Calculated properties

P6/mmm AlB2(0001) on R-3c Ga2O3(0001) by r2SCAN+rVV10 => shortest distance across the interface 1.87 angstrom, interfacial dipole 0.92 eV
Cu3Ga3SiSe8 (P-4, tetragonal), H_i by r2SCAN with HSE06 band edges => (+/−) transition level above the valence band 1.13 eV, (+/−) transition level below the conduction band 0.86 eV
CuNbO3 (C2/m, monoclinic), +1.5% strain applied along the [001] axis by TASK => calculated band gap 1.4 eV; vs measured: unstrained CuNbO3 (C2/m): band gap 2.0 eV
Y3RhPt2In3 (P-62m, hexagonal) by DFT-r2SCAN => volume-normalized absorption cross section of a small nanosphere in water (400–700 nm) 16 μm²/μm³, volume-normalized absorption cross section of a small nanosphere in water (700–1350 nm) 8.0 μm²/μm³
ScZrPdZn (P4mm) by DFT-r2SCAN (remark: metallic, and in good metals electrons carry most of the heat) => B/G 2.85, v_l 4.82 km s⁻¹, transverse speed of sound 2.36 km s⁻¹, average elastic wave velocity v_m 2.65 km s⁻¹, Debye characteristic temperature 299 K, κ_min 0.76 W/(m·K)
VMoNi4 (Pmmn, orthorhombic), 2/2 superlattice by DFT-PBEsol => density of states N(E) averaged over approximately E_F ± 0.4 eV 0.774 states/eV per atom, Hill shear modulus 105.3 GPa, polycrystalline Young's modulus (Hill) 277.0 GPa, VRH Poisson's ratio 0.315, longitudinal sound velocity v_l (polycrystalline) 6.496 km s⁻¹, S-wave velocity of the polycrystalline material 3.377 km s⁻¹
K2AgGa3F12 (R-3m, rhombohedral) by DFT-r2SCAN => volume 14 Å³ per atom
copper(II) aluminate (I41/amd, tetragonal), C_Al, 1 of 8 replaced by DFT-HSE06 => density of states N(E) averaged over approximately E_F ± 0.4 eV 0.060 states/eV per atom, spin polarisation near the Fermi level -67.18 %, net μ_spin per cell 3 Bohr magnetons, maximum atom-resolved spin moment 0.751 Bohr magnetons
C14 ScOs2 by revTPSS => formation energy -0.3 eV atom⁻¹
Sc3Mg2Ga4 (C2/m) by DFT-r2SCAN => incompressibility 72 GPa
BaYPd8B2 (P6/mmm) by DFT-r2SCAN => volume 17 Å³ per atom
V6Zn2C (P-62m, hexagonal) by DFT-r2SCAN => volume-normalized absorption cross section of a small nanosphere in water (400–700 nm) 11 μm²/μm³, volume-normalized absorption cross section of a small nanosphere in water (700–1350 nm) 3.5 μm²/μm³
dithorium trisulfide (Pnma, orthorhombic) by r2SCAN+D4 => formation energy -2.3 eV atom⁻¹; vs measured: formation enthalpy -262 kcal/mol, or -2.272 eV/atom (298 K)
hexagonal titanium diboride, at T = 600 K by DFT-r2SCAN (remark: metallic, and in good metals electrons carry most of the heat; by r2SCAN, their part is 110 W/(m K) at 300 K; the lattice part leaves out scattering by electrons, so may be too high) => lattice contribution to the thermal conductivity parallel to a 62 W/(m·K), κ_L along b 62 W/(m·K), c-axis lattice thermal conductivity 48 W/(m·K)
TbPtSb (F-43m, cubic), N_Sb, in the growth limit that most favours this defect by r2SCAN with HSE06 band edges => ΔH_f (E_F = E_VBM + E_g/2) 4.12 eV
ZrNb5 (C2/m, monoclinic) by PET-MAD-S 1.6 (machine-learned potential) => Hill shear modulus 19.31 GPa, polycrystalline Young's modulus (Hill) 54.81 GPa, VRH Poisson's ratio 0.419, longitudinal sound velocity v_l (polycrystalline) 4.127 km s⁻¹, S-wave velocity of the polycrystalline material 1.540 km s⁻¹, θ_D from elastic constants 195.4 K